First-principles data

G0W0 from r²SCAN run on MgZn3Te4 (#121), start: r²SCAN finished: minimum over k of E_c(k) − E_v(k) in r2SCAN-based G0W0 = 2.84 eV, ΔE_g (direct minus fundamental, G0W0 from r²SCAN) = 0.00 eV; vs experiment: MgZn3Te4 (alloy, F-43m): band gap = 2.4 eV (UV-vis-NIR transmittance)
G0W0 from r²SCAN run on InTi2(PO4)3 (#167), start: r²SCAN finished: minimum over k of E_c(k) − E_v(k) in r2SCAN-based G0W0 = 4.20 eV, ΔE_g (direct minus fundamental, G0W0 from r²SCAN) = 0.02 eV
G0W0 from r²SCAN run on AgMg2ScSe4 (#65), start: r²SCAN finished: minimum over k of E_c(k) − E_v(k) in r2SCAN-based G0W0 = 2.80 eV